DFT results

compound	space group	system	measured	method	remark	result
TlInSnBr6	P312	-	-	r2SCAN+rVV10	-	energy above hull 53 meV/atom; cohesive energy 2.83 eV/atom; density 4.76 g/cm³; formation energy with spin-orbit coupling -0.872 eV/atom
RhInSn2	Cmcm	119Sn Mössbauer spectrum	-	r2SCAN meta-GGA	-	isomer shift against CaSnO3 or SnO2 (Sn) 2.08 mm/s; quadrupole splitting (Sn) -0.56 mm/s; field gradient Vzz (Sn) 6.74 ×10²¹ V/m²; field gradient's asymmetry (Sn) 0.20
K3LuBr6	R3	-	-	SevenNet-l3i5 (machine-learned potential)	-	elastic constant C44 5.87 GPa; Poisson's ratio (Hill average) 0.348; longitudinal speed of sound in a polycrystal 2.428 km/s; transverse speed of sound in a polycrystal 1.171 km/s; elastic Debye temperature 115.6 K
LaMgNiSi2	I-4m2	-	-	r2SCAN meta-GGA	-	absorption of a small sphere in water (400 to 700 nm) 14 μm²/μm³; absorption of a small sphere in water (700 to 1350 nm) 6.3 μm²/μm³
Na2SrGeS4	R3c	-	band gap 3.8 eV (powder, optical absorption edge)	HSE06 hybrid DFT	-	theoretical band gap 3.85 eV
ScTiP2	R-3m	-	-	r2SCAN meta-GGA	-	nearest neighbours (Ti–P) 2.52 Å; nearest neighbours (Sc–P) 2.62 Å
BaAu2Ga	Pnma	-	-	r2SCAN meta-GGA	-	states at the Fermi level 0.26 per eV per atom
PtAu2Al6	Immm	pH: 7	-	a Pourbaix diagram (r2SCAN, with tabulated energies of ions and oxides)	-	driving force to decompose in water at pH 7 and 1.23 V 4.95 eV per atom; share of its atoms other than O and H that dissolve or leave as gas at pH 7 and 1.23 V 0.00 %
RaFe2F7	P-1	-	-	r2SCAN+U	-	net spin moment (with spin-orbit coupling) 1.00 μB per formula unit
tetragonal ZnGeAs2(110) on top of tetragonal InGaP2(100) [zincblende (110)]	-	-	-	r2SCAN+rVV10	not checked against measurements	valence offset (film less substrate) 0.43 eV; conduction offset (film less substrate) -0.36 eV
HfRhZn3	P21/m	-	-	r2SCAN meta-GGA	-	reflectance (450 nm) 52 %; reflectance (550 nm) 54 %; reflectance (633 nm) 58 %; reflectance (650 nm) 58 %
SrRh2Bi2	P21/m	-	-	r2SCAN meta-GGA	-	permittivity at 633 nm (ε1) -4.0; permittivity at 633 nm (ε2) 13
Mg3TeSe2	Cc	-	-	r2SCAN+rVV10	-	elastic constant (C11) 72.6 GPa; elastic constant (C12) 35.6 GPa; elastic constant (C13) 30.6 GPa; elastic constant (C22) 72.3 GPa; elastic constant (C23) 30.9 GPa; elastic constant (C33) 76.9 GPa
delta-Pd2Al3	-	+2% uniaxial deformation along [1-100]	-	DFT-LDA	-	density of states within about 0.2 eV of the Fermi level 0.235 states/eV per atom
Ba3UZrS6	R-3c	-	-	r2SCAN+rVV10	-	volume 26.7 Å³ per atom
ordered Zr0.5Ti0.5N	R-3m	-	-	GGA-PBEsol	-	formation energy -1.88 eV per atom
CsSc2Cl7	P21/m	-	-	r2SCAN+rVV10	-	distance to the next valence band 0.00 eV
Li5PSe4F2	Amm2	-	-	r2SCAN meta-GGA	-	electrons per atom (filled shells, P 3p) 2.1; band centre from the valence band top (filled shells, P 3p) -4.81 eV; electrons per atom (filled shells, Se 4p) 4.7; band centre from the valence band top (filled shells, Se 4p) -2.20 eV; electrons per atom (filled shells, F 2p) 5.9; band centre from the valence band top (filled shells, F 2p) -4.74 eV
La3Zn3SbSi2O14	P321	-	-	r2SCAN meta-GGA	has imaginary modes; without LO-TO splitting	highest zone-center phonon frequency 938 cm⁻¹
BaUO4	Pbcm	-	-	r2SCAN meta-GGA	-	electronic permittivity 4.39; ionic permittivity 10.8; refractive index 2.09; birefringence 0.131; reflectance below the gap 0.125; electronic polarisability 12.3 Å³ per formula unit
SrAs2Se3S	P1	-	-	r2SCAN meta-GGA	-	static dielectric constant 16.6
BaHfSi3O9	P-6c2	Al on Si's site	-	r2SCAN with HSE06 band edges	further charges may be stable	emission width at 300 K (electron capture at charge 0) 0.78 eV
Li8N2Te	I41md	N monovacancy	-	r2SCAN with HSE06 band edges	-	zero phonon line (electron capture at charge +2) 2.41 eV; relaxation energy (electron capture at charge +2) 0.58 eV; mean phonon energy (electron capture at charge +2) 57 meV; lower bound on the Huang Rhys factor (electron capture at charge +2) 10.1; classical barrier to nonradiative capture (electron capture at charge +2) 1.45 eV; emission peak if radiative (electron capture at charge +2) 1.83 eV
ordered Mg0.5Cd0.5GeP2(101) surface	I-4	terminated by a half layer of P over Cd and, on the other side, terminated by a half layer of P over Mg	-	r2SCAN meta-GGA	-	mean surface energy 0.86 J/m²; empty surface states below conduction bottom 1.04 eV; mean tensile surface stress averaged over directions 2.4 N/m
LiScO2	I41/amd	Zr atom occupying a Sc lattice site	-	r2SCAN with HSE06 band edges	further charges may be stable	transition level above valence band (+1/0) 5.11 eV; transition level below conduction band (+1/0) 0.65 eV; transition level above valence band (-1/-2) 5.65 eV; transition level below conduction band (-1/-2) 0.11 eV
zinc-blende AlAs	F-43m	Te-Be pair (Te_As–Be_Al)	-	HSE06 hybrid DFT	shallow levels aren't counted	only stable charge 0 e
ordered RbO2I0.25Cl0.75	Imm2	+2% uniaxial deformation along [010]	-	GGA-PBEsol	-	hole mass (harmonic mean over directions) 1.723 m_e; energy relative to the unstrained cell 0.470 meV/atom; uniaxial stress, positive in tension 0.515 GPa
SnS2	Ibam	-	-	r2SCAN+rVV10	-	hole mass (along b) 0.98 m_e; hole mass (along a) 1.3 m_e; hole mass (along c) 1.7 m_e
MoCu4Al3	P4/mmm	on the lattice of MoRu4Al3	-	r2SCAN+rVV10	-	density of states within about 0.2 eV of the Fermi level 0.453 states/eV per atom; spin polarisation near the Fermi level 40.19 %; largest spin moment on one atom 1.090 μB
RbAgMnBr6	P312	-	-	HSE06 hybrid DFT	-	theoretical band gap 0.51 eV
tetragonal BaWO4	-	-	-	strained cells' levels (r2SCAN, without spin-orbit coupling)	-	holes' deformation potential 0.9 eV
ordered Hg0.5Cd0.25Zn0.25S	I-42m	Li atom occupying a Zn lattice site	-	DD-RSH-CAM	-	transition level above valence band (+1/-1) 0.65 eV; transition level below conduction band (+1/-1) 1.08 eV